Calculated properties

SrCaAl4Se8 in P422 / r²SCAN / enthalpy of formation -1.42 eV/atom
SnNbS2 in P6_3/mmc / rev-vdW-DF2 / magnetization M 0.00 μ_B/atom
Y2InGa3N6 in P31m, -3% biaxial strain in the (0001) plane / HSE06@PBE / computed minimum direct band gap 2.661 eV
CoRhPdZn in F-43m / r²SCAN / max. atomic moment 2.31 μ_B / μ_0M_s 0.00 T / magnitude of the spin polarization at the Fermi level 0.0 % / FM stabilisation energy against the most favourable competing order -259 meV per magnetic atom
ordered Sc0.5Ga0.5N in R-3m / PET-OMAD-S (machine-learned potential) / G_VRH 97.48 GPa / E_Hill 254.7 GPa / single-crystal elastic constant C11 424.5 GPa / single-crystal elastic constant C12 143.2 GPa / single-crystal elastic constant C13 106.8 GPa / single-crystal elastic constant C33 412.9 GPa
Lu3AlN in Pm-3m / r²SCAN / enthalpy of formation -1.05 eV/atom
CsCl-type TlI / r²SCAN / clamped-ion dielectric permittivity ε(∞) 6.46 [experimental value: TlI (Cmcm): electronic permittivity 7.7 (square of refractive index, labelled sodium D line)]
zinc-blende CdS, biaxial ε∥ = +3%, (001) plane / GGA-PBEsol / volume 25.1 Å3/atom [experimental value: unstrained CdS (F-43m): volume 24.81 Å³/atom (diffraction)]
B19 MoIr / GGA-PBEsol / volume 14.5 Å3/atom [experimental value: volume 14.64 Å³/atom (diffraction)]
HgBeS2 in R3m / LDA / me* 0.13 mₑ
PaTaN3 in R3c / r²SCAN / crystallographic density Dx 11.69 g cm⁻³ / E_coh per atom 7.30 eV/atom / electronic DOS g(EF) 0.734 per eV per atom
Ba5Bi3 in P6_3/mcm / r²SCAN / crystallographic density Dx 6.03 g cm⁻³ / energy relative to the most stable decomposition products -37 meV per atom / E_coh per atom 3.28 eV/atom [experimental value: density 6.31 g/cm³ (Mn5Si3 type, X-ray diffraction)]
WRe2Ni2Os in P21/m / r²SCAN / enthalpy of formation -0.01 eV/atom
ordered Sn0.5Ge0.5Si2N4 in Pm / HSE06@PBE / computed band gap Eg 4.07 eV
LaIrSi3 in I4mm / GGA-PBEsol / unit-cell parameter a 4.256 Å / cell parameter along the c axis 9.817 Å / crystallographic density Dx 7.757 g cm⁻³ / average nearest-neighbor distance ⟨dNN⟩ 2.526 Å [experimental value: a = 4.282, c = 9.838 Å (diffraction)]
TiSSe in P-6m2 / PBE+D3(BJ) / volume 19.7 Å3/atom